Computed values

Task: estimate the r2SCAN result for In<sub>2</sub>Rh<sub>2</sub>Mg (P4/mbm).
Answer: hull distance 69 meV atom⁻¹, cohesive energy E<sub>c</sub> 3.95 eV/atom, DOS(E<sub>F</sub>) 0.35 per eV per atom, bare Sommerfeld coefficient 4.10 mJ/(mol K²) and D<sub>calc</sub> 8.55 g/cm3

Q: What does PBEsol give for CdAu (R-3m)?
A: The lowest ω<sub>opt</sub>(Γ) (< 0 if imaginary) is 70.80 cm-1, the average linear thermal expansion coefficient at 300 K is 21.85 ×10⁻⁶ K⁻¹, the CTE perpendicular to c at 300 K is 28.19 ×10⁻⁶ K⁻¹, the c-axis coefficient of thermal expansion (CTE) at 300 K is 9.161 ×10⁻⁶ K⁻¹, the Grüneisen constant γ at 300 K is 3.407 and the C<sub>p</sub> at 300 K is 52.74 J/(mol K).
Experimentally, CdAu (phase not stated) has a linear thermal expansion coefficient of 18.9 10⁻⁶/K (293 K).

Task: estimate the PBEsol+DMFT result for CoAg3Al4 (C222).
Answer: electronic specific heat coefficient 9.872 mJ/(mol K²)

Task: estimate the PBEsol+DMFT result for NiPtIr<sub>2</sub> (I-4m2).
Answer: electronic specific heat coefficient 14.716 mJ/(mol K²)

Task: estimate the r2SCAN result for Pd<sub>4</sub>MgSb<sub>2</sub> (P4/mmm).
Answer: hull distance 81 meV atom⁻¹, cohesive energy E<sub>c</sub> 3.78 eV/atom, DOS(E<sub>F</sub>) 0.44 per eV per atom, bare Sommerfeld coefficient 7.28 mJ/(mol K²), D<sub>calc</sub> 9.05 g/cm3 and formation energy E<sub>f</sub> calculated with spin–orbit coupling (SOC) -0.459 eV/atom

Q: What does PBEsol with spin–orbit coupling give for iridium ditelluride (C2/m)?
A: The λ is 0.11, the percentage of the electron-phonon coupling constant λ from the three lowest branches is 18 %, the superconducting critical temperature T<sub>c</sub> is 0.00 K, the anisotropic superconducting transition temperature is 0.00 K, the phonon-enhanced Sommerfeld coefficient is 1.4 mJ/(K² mol of formula units) and the total DOS at the Fermi level (both spins) is 0.17 per eV per atom.
Experiment gives IrTe2 (C2/m) a Sommerfeld coefficient of 1.8 mJ/(mol K²) (at low temperatures, from the heat capacity, on a polycrystal).

Task: estimate the harmonic phonons (r2SCAN, with PBEsol+U's Born charges) result for Cu2NiSnO4 (P2/m).
Answer: phonon entropy at 298 K calculated with r2SCAN 176.8 J/(mol K), constant-volume heat capacity at 298 K (r2SCAN, harmonic approximation) 156.0 J/(mol K), r2SCAN maximum zone-center phonon frequency without the nonanalytic correction 694 cm-1, r2SCAN imaginary soft-mode frequency (most negative value, 0 if none) 0 cm-1, softest optical mode frequency at the Γ point (r2SCAN, negative for an unstable mode) 57 cm-1 and mean vibrational frequency from the r²SCAN functional 332 cm-1

Q: What does r2SCAN+rVV10 give for Pb<sub>2</sub>KI<sub>5</sub> (I4/mcm)?
A: The C<sub>V</sub>,m at 50 K is 148.8 J/(mol K), the C<sub>V</sub>,m at 100 K is 184.0 J/(mol K), the C<sub>V</sub>,m at 200 K is 195.2 J/(mol K), the C<sub>V</sub>,m at 298 K is 197.6 J/(mol K), the C<sub>V</sub>,m at 600 K is 199.2 J/(mol K) and the C<sub>V</sub>,m at 1000 K is 199.2 J/(mol K).

Task: estimate the r2SCAN result for Rh<sub>6</sub>VMg<sub>5</sub> (Cmmm).
Answer: hull distance 0.0 meV atom⁻¹, cohesive energy E<sub>c</sub> 4.36 eV/atom, DOS(E<sub>F</sub>) 0.47 per eV per atom, bare Sommerfeld coefficient 13.3 mJ/(mol K²) and D<sub>calc</sub> 7.56 g/cm3

Q: What does r2SCAN+rVV10 give for Ce3Al2I2 (C2/m)?
A: The hull distance is 9 meV atom⁻¹, the cohesive energy E<sub>c</sub> is 4.24 eV/atom, the DOS(E<sub>F</sub>) is 0.55 per eV per atom, the bare Sommerfeld coefficient is 9.17 mJ/(mol K²) and the D<sub>calc</sub> is 5.50 g/cm3.

Q: What does r2SCAN give for Sn<sub>2</sub>InS<sub>4</sub> (Cmmm)?
A: The hull distance is 58 meV atom⁻¹, the cohesive energy E<sub>c</sub> is 3.49 eV/atom, the DOS(E<sub>F</sub>) is 0.26 per eV per atom, the bare Sommerfeld coefficient is 4.20 mJ/(mol K²), the D<sub>calc</sub> is 4.71 g/cm3 and the formation energy E<sub>f</sub> calculated with spin–orbit coupling (SOC) is -0.523 eV/atom.

Task: estimate the r2SCAN result for Ga<sub>6</sub>Rh<sub>4</sub>La (P-6m2).
Answer: hull distance 84 meV atom⁻¹, cohesive energy E<sub>c</sub> 4.57 eV/atom, DOS(E<sub>F</sub>) 0.39 per eV per atom, bare Sommerfeld coefficient 10.2 mJ/(mol K²) and D<sub>calc</sub> 8.83 g/cm3

Task: estimate the r2SCAN result for ZnIr<sub>5</sub>Sc<sub>2</sub>B<sub>2</sub> (P4/mbm).
Answer: hull distance 0.0 meV atom⁻¹, cohesive energy E<sub>c</sub> 6.60 eV/atom, DOS(E<sub>F</sub>) 0.30 per eV per atom, bare Sommerfeld coefficient 7.2 mJ/(mol K²), D<sub>calc</sub> 14.24 g/cm3 and formation energy E<sub>f</sub> calculated with spin–orbit coupling (SOC) -0.829 eV/atom

Q: What does a learned potential, harmonic, on a structure that the potential relaxed and DFT didn't give for NbBiBa<sub>2</sub>O<sub>6</sub> (Cmc2<sub>1</sub>)?
A: The ω<sub>upper</sub>/ω<sub>lower</sub> of the lowest phonon gap (MLIP, 1 if none) is 1.08, the zero-point energy from a machine-learned potential is 52.9 meV atom⁻¹ and the harmonic lattice entropy at 298 K from ML force field phonons is 280 J/(mol K).

Task: estimate the PBEsol+DMFT result for Hf2NbAs (P4/mmm).
Answer: electronic specific heat coefficient 5.564 mJ/(mol K²)

Task: estimate the r2SCAN result for Cu<sub>4</sub>SrAs<sub>2</sub> (P4<sub>2</sub>/mnm).
Answer: hull distance 53 meV atom⁻¹, cohesive energy E<sub>c</sub> 3.68 eV/atom, DOS(E<sub>F</sub>) 0.22 per eV per atom, bare Sommerfeld coefficient 3.71 mJ/(mol K²) and D<sub>calc</sub> 7.15 g/cm3

Task: estimate the PBEsol+DMFT result for a Nb<sub>5</sub>Ta<sub>3</sub>(1 1 0) slab (P4/mmm) (t<sub>film</sub> = 4.6 Å).
Answer: electronic specific heat coefficient 25.520 mJ/(mol K²)

Task: estimate the r2SCAN+rVV10 result for Na<sub>2</sub>TeBr<sub>6</sub> (R-3).
Answer: C<sub>V</sub>,m at 50 K 112.5 J/(mol K), C<sub>V</sub>,m at 100 K 178.2 J/(mol K), C<sub>V</sub>,m at 200 K 210.6 J/(mol K), C<sub>V</sub>,m at 298 K 217.8 J/(mol K), C<sub>V</sub>,m at 600 K 223.2 J/(mol K) and C<sub>V</sub>,m at 1000 K 224.1 J/(mol K)

Task: estimate the PBEsol+DMFT result for Mn5Ir4 (I4/mmm) (at 3 GPa) (remark: not the ground state).
Answer: electronic specific heat coefficient 121.50 mJ/(mol K²)

Q: What does r2SCAN give for Ga<sub>9</sub>Ru<sub>2</sub>Ca<sub>3</sub> (Immm)?
A: The hull distance is 72 meV atom⁻¹, the cohesive energy E<sub>c</sub> is 3.64 eV/atom, the DOS(E<sub>F</sub>) is 0.52 per eV per atom, the bare Sommerfeld coefficient is 16.9 mJ/(mol K²) and the D<sub>calc</sub> is 6.23 g/cm3.

Task: estimate the r2SCAN+rVV10 result for amorphous Si32As24Se44 (remark: a learned potential made the glass).
Answer: phonon entropy at 300 K 4.03 k_B per atom and phonon zero-point energy 39.4 meV atom⁻¹

Q: What does r2SCAN give for Al<sub>3</sub>Pt<sub>4</sub>ScSr<sub>2</sub> (P-4m2)?
A: The hull distance is 33 meV atom⁻¹, the cohesive energy E<sub>c</sub> is 5.17 eV/atom, the DOS(E<sub>F</sub>) is 0.49 per eV per atom, the bare Sommerfeld coefficient is 11.6 mJ/(mol K²), the D<sub>calc</sub> is 8.75 g/cm3 and the formation energy E<sub>f</sub> calculated with spin–orbit coupling (SOC) is -1.040 eV/atom.

Task: estimate the PBEsol+DMFT result for V<sub>2</sub>Sr<sub>3</sub>Se<sub>7</sub> (I4/mmm) (at 3 GPa).
Answer: electronic specific heat coefficient 49.55 mJ/(mol K²)

Task: estimate the r2SCAN result for AuAg<sub>4</sub>F<sub>5</sub> (Immm).
Answer: hull distance 119 meV atom⁻¹, cohesive energy E<sub>c</sub> 2.92 eV/atom, DOS(E<sub>F</sub>) 0.09 per eV per atom, bare Sommerfeld coefficient 2.1 mJ/(mol K²), D<sub>calc</sub> 7.69 g/cm3 and formation energy E<sub>f</sub> calculated with spin–orbit coupling (SOC) -0.982 eV/atom